Simulation summary

- WCoIrRh (space group #119): DFT-PBEsol elastic constant C12 246.0 GPa, elastic constant C13 235.6 GPa, elastic constant C33 505.1 GPa, elastic constant C44 200.5 GPa, largest spin moment on one atom 1.269 μB, Poisson's ratio (Hill average) 0.276
- SnGe2Si2 (space group #2), Pb-on-Sn substitution, 1 out of 6: DFT-PBEsol substitution energy 0.62 eV
- TiFe4P2 (space group #136): DFT (r2SCAN) absorption of a small sphere in water (400 to 700 nm) 14 μm²/μm³, absorption of a small sphere in water (700 to 1350 nm) 5.0 μm²/μm³
- Y3ZnSn3 (space group #12): DFT (r2SCAN) nearest neighbours (Zn–Sn) 2.70 Å, nearest neighbours (Sn–Sn) 2.99 Å, nearest neighbours (Y–Sn) 3.09 Å
- Cm3P2S (space group #71): DFT (r2SCAN) field gradient Vzz (P) 0.41 ×10²¹ V/m², field gradient's asymmetry (P) 0.85, field gradient Vzz (S) -0.54 ×10²¹ V/m², field gradient's asymmetry (S) 0.99, quadrupole coupling size (S) 0.903 MHz, highest NQR line (S) 0.520 MHz
- C11H18N4O5SZn (space group #2): r²SCAN+rVV10 shifted to the HSE06 gap onset of direct absorption at 1 per μm 5.64 eV, calculated onset above band gap 0.22 eV, onset of direct absorption at 10 per μm 5.84 eV, direct absorption at 589 nm 0.00 per μm, efficiency of an ideal solar cell 0.5 μm thick by direct absorption 0.0 %
- Tl2LiGaF6 (space group #225): PET-MAD-S 1.6 (machine-learned potential) shear modulus (Hill average) 15.96 GPa, Young's modulus (Hill average) 43.23 GPa, elastic constant C11 56.13 GPa, elastic constant C12 45.97 GPa, elastic constant C44 32.66 GPa, Poisson's ratio (Hill average) 0.354
- CdZn5SSe5 (space group Cm), +2.4% shear strain between [001] and [010]: PET-OMAD-S (machine-learned potential) energy relative to the unstrained cell 0.944 meV/atom, shear stress 0.546 GPa
- GaAl2N3 (space group Cmc21): evGW0 from r²SCAN least direct gap by evGW0 5.55 eV; vs experimental value: GaAl2N3 (alloy, P63mc): band gap = 4.87 eV (film, optical transmittance and reflectance)
- TiVB4 (space group #191): DFT (r2SCAN) (remark: metallic, and in good metals electrons carry most of the heat) electronic thermal conductivity by Wiedemann Franz at 300 K 91 W/(m K), bulk over shear modulus 1.06, longitudinal sound speed 11.4 km/s, transverse sound speed 7.36 km/s, mean sound speed 8.08 km/s, Debye temperature 1197 K, minimum lattice thermal conductivity 3.6 W/(m K)
- Sr2SmNbO6 (space group P21/c): DFT (r2SCAN) mean on site force constant (Sr) 107 N/m, mean on site force constant (Sm) 241 N/m, mean on site force constant (Nb) 419 N/m, mean on site force constant (O) 162 N/m
- RbPrSeS (space group #160): r²SCAN+rVV10 electron density of states mass 1.4 m_e, effective density of conduction states at 300 K 4e+19 per cm³, distance to the next conduction band 2.32 eV, hole mass 0.87 m_e, hole density of states mass 1.7 m_e, effective density of valence states at 300 K 5.5e+19 per cm³
- Ca2Au6Sb(10-10) slab (space group #164), film 22.0 angstroms in thickness: DFT (r2SCAN) work function 3.81 eV
- GeSn3O8 (space group #10): PET-OMat-S (machine-learned potential) volume 11.9 Å³/atom
- TeO2(100)/RbDyS2(11-20) heterostructure: r²SCAN+rVV10 with HSE06 band edges (remark: 4f levels left out) valence offset (film less substrate) -0.86 eV, conduction offset (film less substrate) 0.13 eV
- Ga5P2As3 (space group #160): DFT-PBEsol volume 21.6 Å³/atom
- CoNi9Ga2 (space group #123): DFT (r2SCAN) (remark: metallic, and in good metals electrons carry most of the heat) bulk over shear modulus 2.10, longitudinal sound speed 6.07 km/s, transverse sound speed 3.28 km/s, mean sound speed 3.66 km/s, Debye temperature 491 K, minimum lattice thermal conductivity 1.4 W/(m K)
- Ti3Rh2CoAl3 (space group P-62m): DFT (r2SCAN) lowest optical phonon at the zone centre (negative if imaginary) 120.0 cm⁻¹
- AgSbSe3 (space group #63): WC calculated band gap 0.00 eV
- La6Ge3S14 (space group #143): r²SCAN with spin–orbit coupling undoped conductivity over relaxation time (900 K) 0.00066 ×10¹⁸ per Ω m s
- CaSnO3 (space group Pnma), Ca on Sn's site: r²SCAN with HSE06 band edges (remark: further charges may be stable) transition level above valence band (-1/-2) 1.72 eV, transition level below conduction band (-1/-2) 2.46 eV
- AgGaPH (space group #156), lattice fixed to that of KGaPH: DFT-PBEsol lowest optical phonon at the zone centre (negative if imaginary) 49.06 cm⁻¹
- MgZn2S3 (space group #44), missing Mg atom: r²SCAN with HSE06 band edges unpaired electrons (charge +2) 0.00, unpaired electrons (charge -1) 1, unpaired electrons (charge -2) 0.00
- Sc2ZrCu3 (space group #123): DFT (r2SCAN) states at the Fermi level per eV per atom of its element (Sc 3d) 0.77, states at the Fermi level per eV per atom of its element (Zr 4d) 1.03, states at the Fermi level per eV per atom of its element (Cu 3d) 0.11
- Mn2TaO5 (space group #63): r²SCAN+U magnetisation 1.03 T, spin polarisation at Fermi level 100 %
- MgSb2F12 (space group #2): r²SCAN+rVV10 isochoric specific heat at 298 K 0.600 J/(g K)
- MgLuPt2Al2 (space group P-3m1): r²SCAN+rVV10 volume 17.4 Å³/atom
- La6IrAg5 (space group #65): DFT (r2SCAN) elastic constant (C11) 77.4 GPa, elastic constant (C12) 49.9 GPa, elastic constant (C13) 47.4 GPa, elastic constant (C22) 83.8 GPa, elastic constant (C23) 49.0 GPa, elastic constant (C33) 82.2 GPa
- Ag3NbCl8 (space group #21): r²SCAN+rVV10 electron density of states mass 5.5 m_e, effective density of conduction states at 300 K 3.2e+20 per cm³, distance to the next conduction band 0.00 eV, hole mass 1.2 m_e, hole density of states mass 3.8 m_e, effective density of valence states at 300 K 1.9e+20 per cm³
- In0.125Ga0.875As0.5625P0.4375/In0.6875Al0.0625Ga0.25P heterojunction, coherently strained to (001)-oriented GaAs: HSE06 with spin–orbit coupling electron barrier from the first layer into the second -0.050 eV, hole barrier from the first layer into the second 0.270 eV, calculated first layer's gap 1.559 eV, calculated second layer's gap 1.779 eV
- LuTaO4 (space group I41/a): DFT (r2SCAN) electronic permittivity 4.37, ionic permittivity 17.5, refractive index 2.09, birefringence 0.059, reflectance below the gap 0.124, electronic polarisability 8.98 Å³ per formula unit; vs experimental value: LuTaO4 (M'-type fergusonite, P2/a, P2/c): electronic permittivity = 4.18 (ceramic, 300 K, infrared reflectivity fit)
- Na2TlNbO4 (space group I-42m), (100) surface, 5.9 Å film: DFT-PBEsol surface ionization energy 6.17 eV